Computed values

At the GGA-PBEsol level, cubic Br4 Na1 Rb3 [Pm3̄m] shows a mean electronic relative permittivity of 2.648, a long-wavelength refractive index (mean over directions) of 1.627 and a birefringence (extraordinary less ordinary index) of 0.000.

According to GGA-PBEsol, orthorhombic O3 Sr1 Ti1 [Amm2] (at 4.5 GPa) has a mean electronic relative permittivity of 6.317 and a long-wavelength refractive index (mean over directions) of 2.513. Experiment gives O3 Sr1 Ti1 (Pm-3m) at ambient pressure an electronic permittivity of 5.8 (powder, infrared reflectivity fit) and a refractive index of 2.417 (at 580 nm).

According to GGA-PBEsol, cubic Al4 As3 Sb1 [P4̄3m] (remark: doubtful) has a mean electronic relative permittivity of 10.68 and a long-wavelength refractive index (mean over directions) of 3.269.

At the GGA-PBEsol level, Ba2ZrTiO6 [Fm-3m] (+0.8% biaxial strain in the (110) plane) shows a mean electronic relative permittivity of 5.691 and a long-wavelength refractive index (mean over directions) of 2.386.